First-principles data

AuPd2Sr6 [No. 162] was studied in r2SCAN, where its volume equals 39.5 Å³/atom.
Ag2BaCuO8V2 [No. 2] was studied in r2SCAN+U, where its volume equals 13.6 Å³/atom.
NiTeY2 [No. 63] was studied in r2SCAN, where its volume equals 24.9 Å³/atom.
Ga5RuU [No. 123] was studied in PET-OMat-S (machine-learned potential) (remark: not the ground state), where its volume equals 18.3 Å³/atom.
Within HSE06+D3, H3I3Se3TiZr2 [No. 8] is found to have a volume of 19.9 Å³/atom.
Within r2SCAN, CrRuGa [I4mm] is found to have a volume of 13.6 Å³/atom.
Within r2SCAN+D3(BJ), BiIn2S2Sb [No. 8] is found to have a volume of 29.8 Å³/atom.
Within LDA, BiLiSr [No. 194] is found to have a volume of 27.5 Å³/atom.
CPbSi [No. 44] was studied in r2SCAN+D3(BJ), where its volume equals 18.8 Å³/atom.
ordered GaP0.875Sb0.125 [No. 121] (biaxial ε_∥ = +0.8%, (001) plane) was studied in HSE06, where its volume equals 21.4 Å³/atom.
Cd2InKSe4 [No. 121] was studied in HSE06 (remark: doubtful: it relaxed to a cell whose proportions differ from the given one's by over 8%), where its volume equals 31.7 Å³/atom.
Within PBEsol, LaScCu3Ni [P3m1] is found to have a volume of 17.2 Å³/atom.
zircon-type BNbO4 was studied in r2SCAN, where its volume equals 8.9 Å³/atom. In the lab, it shows a volume of 8.81 Å³/atom (diffraction).
O3SiV [No. 15] was studied in r2SCAN+U, where its volume equals 10.5 Å³/atom.
Within r2SCAN, AsCuFSr [No. 129] is found to have a volume of 18.2 Å³/atom.
Within PET-OMat-S (machine-learned potential), tantalum disilicide (TaSi2) [No. 70] is found to have a volume of 14.7 Å³/atom. Experiment gives TaSi2 (P6422) a volume of 14.47 Å³/atom (diffraction).
Within r2SCAN, B3NO10Pb3 [No. 62] is found to have a volume of 13.6 Å³/atom. Experiment gives it a volume of 13.46 Å³/atom (293 K, diffraction).
AsMn8Se7 [No. 187] was studied in PBEsol, where its volume equals 16.9 Å³/atom.
Within r2SCAN+rVV10, Tl2WO4 [C2/m] is found to have a volume of 18.9 Å³/atom.
B8CrTa3 [No. 191] was studied in r2SCAN, where its volume equals 8.8 Å³/atom.
Sc4ZrN4 [R-3m] was studied in r2SCAN, where its volume equals 13.1 Å³/atom.
RhTi2W [No. 123] was studied in PET-OMat-S (machine-learned potential), where its volume equals 15.5 Å³/atom.
InNbTe2 [No. 187] was studied in r2SCAN+rVV10, where its volume equals 28.5 Å³/atom.
Hf2Se3Te3Zr [No. 156] was studied in rev-vdW-DF2, where its volume equals 27.3 Å³/atom.